Sc2Hf2O7 (Fd-3m); SCAN+rVV10; volume: 12 Å³ per atom
PaNdC2 (No. 141); HSE06; volume: 18 Å³ per atom
MoNiMn2O6 (No. 146), pressure: 2 GPa; PBEsol (remark: doubtful); volume: 10 Å³ per atom
platinum diselenide (No. 166), pressure: 1 GPa; rVV10; volume: 23 Å³ per atom [experiment: PtSe2 (P-3m1) at ambient pressure: volume 20.18 Å³/atom (diffraction)]